Computed values

* Ti6SnN in R-3m: r²SCAN distance to the convex hull 66 meV per atom, E_coh 5.17 eV/atom, density of states at the Fermi level 0.46 per eV per atom, γ_bare 8.56 mJ/(mol K²), density 5.42 g/cc, formation enthalpy with spin-orbit coupling -0.653 eV/atom
* Sr2La2MgRuO8 in P4/mmm: r²SCAN distance to the convex hull 57 meV per atom, E_coh 5.88 eV/atom, density of states at the Fermi level 0.11 per eV per atom, γ_bare 3.6 mJ/(mol K²), density 6.18 g/cc
* Ta6RhIr5 in Immm: r²SCAN distance to the convex hull 12 meV per atom, E_coh 8.03 eV/atom, density of states at the Fermi level 0.69 per eV per atom, γ_bare 19.7 mJ/(mol K²), density 18.84 g/cc, formation enthalpy with spin-orbit coupling -0.634 eV/atom
* amorphous CoFeB (atomic ratio Co:Fe:B = 63:26:11): r²SCAN (remark: a learned potential made the glass) phonon contribution to the entropy at 300 K 3.30 k_B per atom, zero-point energy 42.7 meV per atom
* Na5Nd4Si4O16F in I-4: r2SCAN, quasi-harmonic to first order, at constant pressure, with the electrons' part, if any heat capacity at constant pressure at 300 K (r2SCAN) 573 J/(mol K)
* Ni7PtSi8 in P-1: r2SCAN, harmonic DFT (r2SCAN) vibrational entropy at T = 298 K 381 J/(mol K), highest q = 0 phonon frequency from the analytic part of the r2SCAN dynamical matrix 431 cm-1, phonon ω_min (r2SCAN, negative if imaginary, else 0) 0 cm-1, r2SCAN wavenumber of the lowest Γ-point optical phonon (negative when imaginary) 92 cm-1, average phonon frequency (r2SCAN) 253 cm-1, E_ZPE (r2SCAN) 47.1 meV per atom
* Ca3Pd3Au in Cmcm: r²SCAN distance to the convex hull 44 meV per atom, E_coh 3.85 eV/atom, density of states at the Fermi level 0.36 per eV per atom, γ_bare 5.95 mJ/(mol K²), density 6.78 g/cc, formation enthalpy with spin-orbit coupling -0.709 eV/atom
* Rb3CuO2 in P21/c: r²SCAN heat capacity at 50 K and constant volume 65.4 J/(mol K), heat capacity at 100 K and constant volume 103.8 J/(mol K), heat capacity at 200 K and constant volume 127.8 J/(mol K), heat capacity at 298 K and constant volume 137.4 J/(mol K), heat capacity at 600 K and constant volume 145.8 J/(mol K), heat capacity at 1000 K and constant volume 148.2 J/(mol K)
* hexagonal molybdenum phosphide (MoP): PBEsol+DMFT Sommerfeld constant 2.016 mJ/(mol K²); vs experimental value: Sommerfeld coefficient = 2.38 mJ/(mol K²) (from the heat capacity, on a single crystal)
* GdCoGa2 in Cmcm, double counting: fixed, bands: pbesol, kelvin: 600: PBEsol+DMFT at 600 K with a fixed double counting magnetic-ion character at the poorer band edge in DMFT, set to 0 if gapless or if a wide band determines the gap 0.00 %, electronic heat capacity coefficient by DMFT 10.08 mJ/(mol K²)
* Hf2TiGe in Cmcm: PBEsol+DMFT Sommerfeld constant 8.220 mJ/(mol K²)
* Nb2W3B2 in C2/m: r²SCAN distance to the convex hull 106 meV per atom, E_coh 7.41 eV/atom, density of states at the Fermi level 0.34 per eV per atom, γ_bare 5.60 mJ/(mol K²), density 13.3 g/cc, formation enthalpy with spin-orbit coupling -0.380 eV/atom
* La2Ni4InAl in P-3m1: r²SCAN distance to the convex hull 74 meV per atom, E_coh 4.47 eV/atom, density of states at the Fermi level 0.68 per eV per atom, γ_bare 12.80 mJ/(mol K²), density 7.02 g/cc
* amorphous GeSeS (atomic ratio Ge:Se:S = 40:26:34): r2SCAN+rVV10 (remark: a learned potential made the glass) phonon contribution to the entropy at 300 K 4.25 k_B per atom, zero-point energy 34.3 meV per atom
* Pd14CuSb in Amm2: r²SCAN distance to the convex hull 30 meV per atom, E_coh 4.10 eV/atom, density of states at the Fermi level 1.15 per eV per atom, γ_bare 43.4 mJ/(mol K²), density 11.54 g/cc, formation enthalpy with spin-orbit coupling -0.105 eV/atom
* Mn2ZnC in R-3m: PBEsol+DMFT Sommerfeld constant 59.20 mJ/(mol K²)